First-principles data

Formula	Space group	Case	Method	Cell volume per atom [Å^3/atom]	lab value
Ti$_{2}$NbRu$_{3}$	P4/mmm	-	PET-OMat-S (machine-learned potential)	15.1	-
zinc-blende BP	F-43m	-0.5% uniaxial strain along [110]	DFT-PBEsol	11.5	unstrained BP (F-43m): volume = 11.68 Å³/atom (diffraction)
LuAgCu4S4	P2/m	-	hybrid DFT (HSE06)	16.9	-
Li$_{3}$Ba$_{2}$BiTe$_{3}$	Pmm2	-	r2SCAN+rVV10	29.5	-
GaTe4(NH2)	P1	-	HSE06+D3	22.2	-
B1 lead telluride	-	-	DFT-PBEsol	33.3	volume = 33.36 Å³/atom (120 K, diffraction)
KNbB$_{2}$O$_{6}$	Pmn2$_{1}$	-	DFT (r2SCAN)	13.6	-
YAcSeS2	Cmc21	-	r2SCAN+rVV10	26.5	-
3R-calcium disilicide	R$\bar{3}$m	uniaxial strain ∥ [11$\bar{2}$0]: -2.4%	PET-OMat-S (machine-learned potential)	22.3	unstrained CaSi2 (P-3m1): volume = 22.25 Å³/atom (diffraction)
KGa$_{3}$Sn	I4mm	-	DFT (r2SCAN)	24.1	-
Li$_{7}$Sm$_{2}$Os	P4/mmm	-	DFT (r2SCAN)	22.9	-
KYS2	R-3m	-	DFT-PBEsol	25.1	volume = 25.54 Å³/atom (293 K, diffraction)